| Compound | Symmetry | Method | Effective isotropic shear modulus μ [GPa] | Isotropic Young's modulus [GPa] | Poisson coefficient ν in the isotropic approximation | Elastic modulus C11 [GPa] | Elastic modulus C12 [GPa] | Elastic modulus C13 [GPa] | measured |
|---|---|---|---|---|---|---|---|---|---|
| Al₂MnO₄ spinel | Fd3̄m | RPBE | 73.7 | 193 | 0.309 | 237 | 134 | 134 | shear modulus = 88.7 GPa (single crystal, Brillouin scattering), C11 = 271.3 GPa (single crystal, Brillouin scattering), C12 = 164.8 GPa (single crystal, Brillouin scattering) |